{"formula": "zinc-blende AlAs", "sg": "F-43m", "xc": "PET-OMat-S (machine-learned potential)", "average lattice thermal conductivity at 300 K [W/m-K]": 73.82, "lattice thermal conductivity (κxx + κyy + κzz)/3 at 300 K with one isotope per element [W/m-K]": 73.82, "experiment": "thermal conductivity = 91 W/(m K) (300 K, handbook value)"}